First-principles data

crystal	space group	case	theory	remark	result	experiment
NbVW₂	Fm3̄m	-	hybrid DFT (HSE06)	-	energy of formation -0.02 eV per atom	-
RbRhAs₂O₇	P1̄	-	DFT (r2SCAN)	-	nearest neighbours (As–O) 1.67 Å; nearest neighbours (Rh–O) 2.01 Å; nearest neighbours (Rb–O) 2.81 Å	-
amorphous tin zinc gallium oxide (Zn/(Sn+Zn+Ga) = 0.37, Ga/(Sn+Zn+Ga) = 0.25)	-	-	r2SCAN+rVV10	a learned potential made the glass	density 6.083 g/cm³; Young's modulus 109.846 GPa; mean coordination of the cations 5.075; mean bond length 2.008 Å; formation energy -1.770 eV/atom	-
Na2ZrF6	P-62m	-	DFT (r2SCAN)	-	lowest optical phonon at the zone centre (negative if imaginary) 59.82 cm⁻¹; mean electronic relative permittivity 2.331; long-wavelength refractive index (mean over directions) 1.527; birefringence (extraordinary less ordinary index) 0.050	-
La8Sb3PTe4	R-3m	-	r2SCAN+rVV10	-	states at the Fermi level per eV per atom of its element (Te 5p) 0.068	-
amorphous GeO₂	-	Ag interstitial (Agᵢ)	hybrid DFT (HSE06)	this method missed its lab check; a learned potential made the glass	standard deviation over sites of the vertical level above valence band (charge +2 to +1) 0.45 eV; standard deviation over sites of the vertical level above valence band (charge 0 to +1) 1.03 eV; standard deviation over sites of the vertical level above valence band (charge -1 to 0) 0.58 eV	-
AlSb	F-43m	-	vdW-DF-cx	-	volume 29.4 Å³ per atom	volume = 28.86 Å³/atom (diffraction)
Y₄Co₃Al₁₆	P4/mmm	-	DFT (r2SCAN)	-	nearest neighbours (Co–Al) 2.34 Å; nearest neighbours (Al–Al) 2.55 Å; nearest neighbours (Y–Al) 3.00 Å	-
CsRbMg2Cl6	Fm-3m	-	DFT (PBEsol)	-	bulk modulus 35 GPa	-
Co₂TaAl	P4/mmm	-	DFT (r2SCAN)	-	absorption of a small sphere in water (400 to 700 nm) 9.1 μm²/μm³; absorption of a small sphere in water (700 to 1350 nm) 6.1 μm²/μm³	-
Sr₂N₂Cl	C2/c	biaxial ε∥ = -3%, (001) plane	DFT (PBEsol)	-	volume 18.5 Å³ per atom	-
Sb₂O₂(SO₄)	P2₁2₁2	electrons in the conduction band	r2SCAN with spin–orbit coupling	-	highest power factor over relaxation time (300 K) 14 ×10¹⁰ W/(m K² s); highest power factor over relaxation time (600 K) 31 ×10¹⁰ W/(m K² s); highest power factor over relaxation time (900 K) 42 ×10¹⁰ W/(m K² s)	-
amorphous hafnium lanthanum aluminum silicon oxide (La/(Hf+La+Al+Si) = 0.3, Al/(Hf+La+Al+Si) = 0.21, Si/(Hf+La+Al+Si) = 0.19)	-	-	r2SCAN+rVV10	a learned potential made the glass	density 5.997 g/cm³; Young's modulus 105.153 GPa; mean coordination of the cations 5.727; mean bond length 2.143 Å; formation energy -3.523 eV/atom	-
Ag13Sb2	P-1	-	DFT (r2SCAN)	-	resistivity times mean free path along worst axis 21.7 ×10⁻¹⁶ Ω m²	-
Ti2Ni2Ag	P4/mbm	-	DFT (r2SCAN)	-	states at the Fermi level per eV per atom of its element (Ti 3d) 1.30; states at the Fermi level per eV per atom of its element (Ni 3d) 0.39; states at the Fermi level per eV per atom of its element (Ag 4d) 0.15	-
EuAgGa₃	I4mm	-	SCAN+rVV10	not the ground state	energy of formation -0.49 eV per atom	-